First-principles data

MgCa2Sr3 [Cmmm] by r2SCAN -> bulk modulus 16 GPa
Sn4Ge4S3Se5 [Pm], Sb incorporated on the Se sublattice (site 4 of 5), 1 out of 10 by r2SCAN+rVV10 (remark: doubtful) -> net spin moment of the cell 0.328 μB, largest spin moment on one atom 0.047 μB
Sn5Au4Ca [Immm] by r2SCAN -> interband ε2 (0.5 eV) 86, interband ε2 (0.75 eV) 49, interband ε2 (1 eV) 43, interband ε2 (1.25 eV) 28, interband ε2 (1.5 eV) 25, interband ε2 (2 eV) 19
AlB2As2Sb [P3m1] by HSE06 -> computed band gap 1.01 eV
wurtzite GaAs [P63mc], carriers: electrons, level: amset-hse06, length: 16, thickness: 5, oxide: 1, gates: 2, supply: 0.7, off: -8, states mass: 0.28 by a transistor's simulation (drift-diffusion, with an input set by hand) (remark: with a chosen input) -> on-current of the n-type transistor 1503 μA/μm, subthreshold swing of the n-type transistor 68 mV per decade, drain-induced barrier lowering of the n-type transistor 46 mV/V
In3KS5 [C2/m] by r2SCAN -> nearest neighbours (In–S) 2.47 Å, nearest neighbours (K–S) 3.20 Å
Hf3Zr2C2N3 [Cm], Cl substituting for C (next to 3 Hf and 3 Zr), 1 in 6 by r2SCAN -> substitution energy 1.94 eV
U2(C2O4)F6·2H2O [C2/c], at 300 K by r2SCAN+U -> median speed (heat carriers along the best direction) 2.3 km/s
Pd5CoFe2 [Pbam] by r2SCAN -> magnetisation 1.08 T, spin polarisation at Fermi level -48 %
Na14Mn2O9 [P-3] by r2SCAN+U and HSE06 -> electronic permittivity 2.82, ionic permittivity 3.70, refractive index 1.68, birefringence 0.000, reflectance below the gap 0.064, electronic polarisability 31.8 Å³ per formula unit
Ru2CaO6(10-11) [P-31m], top layer O, then O and Ru by r2SCAN -> outer atoms move out from slab middle (O) 0.00 Å
Ni3Cs2Se4 [Fmmm] by r2SCAN+rVV10 -> mean Bader charge (Cs) 0.77 e, mean Bader charge (Ni) 0.34 e, mean Bader charge (Se) -0.64 e
Sn4TeSe2S [P2/m] by HSE06 with spin–orbit coupling -> undoped conductivity over relaxation time (best conducting, 300 K) 12 ×10¹⁸ per Ω m s, undoped conductivity over relaxation time (best conducting, 600 K) 14 ×10¹⁸ per Ω m s, undoped conductivity over relaxation time (best conducting, 900 K) 19 ×10¹⁸ per Ω m s, undoped conductivity over relaxation time (second, 300 K) 11 ×10¹⁸ per Ω m s, undoped conductivity over relaxation time (second, 600 K) 14 ×10¹⁸ per Ω m s, undoped conductivity over relaxation time (second, 900 K) 19 ×10¹⁸ per Ω m s
CaGe4O9 [C2], Ge on Ca's site, in the growth that favours it most by r2SCAN with HSE06 band edges -> formation energy with Fermi level in mid gap 1.41 eV
Sn2Ge6SeTe7 [P1], neutral Ge vacancy defect (site 3 of 6), relative to the pure elements, supercell of 32 atoms by HSE06 (remark: doubtful: it includes the strain energy of another functional's geometry) -> defect formation energy 0.23 eV
Eu4As2O [I4/mmm] by r2SCAN+rVV10 -> colour CIELAB (L*) 58, colour CIELAB (a*) 0.00, colour CIELAB (b*) -7, colour CIELAB (C*) 7
MgSr2SbAs [Cmc21] by r2SCAN+rVV10 -> volume 31.2 Å³ per atom
K2NaGaP2 [Ibam], at 300 K by r2SCAN+rVV10 -> lattice thermal conductivity 2.6 W/(m K), isotopically pure lattice thermal conductivity 2.6 W/(m K), lattice thermal conductivity in 100 nm grains 2.0 W/(m K), lattice thermal diffusivity 1.7 mm²/s, isochoric heat capacity 1.56 MJ/(m³ K), heat capacity weighted anharmonic linewidth percent of frequency 1.9
GaYbGe [P63/mmc] by r2SCAN -> interband ε2 (0.5 eV) 32, interband ε2 (0.75 eV) 32, interband ε2 (1 eV) 21, interband ε2 (1.25 eV) 17, interband ε2 (1.5 eV) 24, interband ε2 (2 eV) 18
VLiCs2O4 [Cmc21] by r2SCAN -> electron mass (along c) 5.4 m_e, electron mass (along a) 11 m_e, electron mass (along b) 14 m_e
IrCuMo4WTa [Pmm2], +1% biaxial strain parallel to (010) by PBEsol -> energy relative to the unstrained cell 5.113 meV/atom, mean in-plane stress, positive in tension 5.326 GPa
SnNiSb [Pmn21] by r2SCAN -> shear modulus 31.2 GPa, Young's modulus 83.8 GPa, Poisson ratio 0.34, density 7.95 g/cm³, hydrostatic bulk modulus 86.4 GPa, universal anisotropy index 13
NiTaB2 [Pnma] by r2SCAN -> net moment 0.00 μB per atom
α-GaCuO2, at a pressure of 10 GPa by PET-OMat-S+D3(BJ) (machine-learned potential) -> volume 10.5 Å³ per atom [expt.: GaCuO2 (R-3m) at ambient pressure: volume = 11.32 Å³/atom (diffraction)]